Computed values

crystal & space group & system & observed & functional & elastic constant C13 [GPa] & elastic constant C33 [GPa] & elastic constant C44 [GPa] & Poisson's ratio (Hill average) \\
\hline
rutile GeO$_2$ & P4$_2$/mnm & pressurized to 8 GPa & GeO2 (P42/mnm) at ambient pressure: C33 = 599.4 GPa (single crystal, ultrasonics); GeO2 (rutile structure, P42/mnm) at ambient pressure: C13 = 187.4 GPa (298 K), C44 = 161.5 GPa (298 K); GeO2 (rutile, P42/mnm) at ambient pressure: Poisson's ratio = 0.256 (293 K, Hill average of single-crystal elastic constants, ultrasonic pulse) & PBEsol & 195.8 & 580.0 & 154.8 & 0.282 \\